[DFT-LDA] ZrTeSe4 (#12), +1.5% biaxial strain in the (100) plane: volume = 26 Å³/atom
[r2SCAN meta-GGA] CoNi6Zn (P4/mmm): volume = 11 Å³/atom
[r2SCAN meta-GGA] intermetallic Y4Ru2Cu (#166): volume = 22 Å³/atom
[rev-vdW-DF2] copper dioxide (#166): volume = 10 Å³/atom; vs experiment: CuO2 (Fmmm): volume 18.93 Å³/atom (diffraction)
[r2SCAN meta-GGA] cesium tantalum oxide Cs3TaO4 (#59), no spin: volume = 25 Å³/atom
[r2SCAN+rVV10] C9H16B9CoP2 (#2): volume = 10 Å³/atom
[r2SCAN meta-GGA] barium palladium phosphide Ba2Pd5P (#107): volume = 22 Å³/atom
[r2SCAN meta-GGA] calcium rhodium phosphide Ca3Rh6P5 (#59): volume = 16 Å³/atom
[SevenNet-0 (machine-learned potential)] Ga3In2As4Sb (#8): volume = 27 Å³/atom
[r2SCAN meta-GGA] intermetallic LaAg2AlPb (#107), 3 + 3 superlattice: volume = 24 Å³/atom
[r2SCAN meta-GGA] intermetallic VCo3Be2 (#63): volume = 10 Å³/atom
[r2SCAN+U] yttrium chromium oxide Y2Cr2O7 (#88): volume = 11 Å³/atom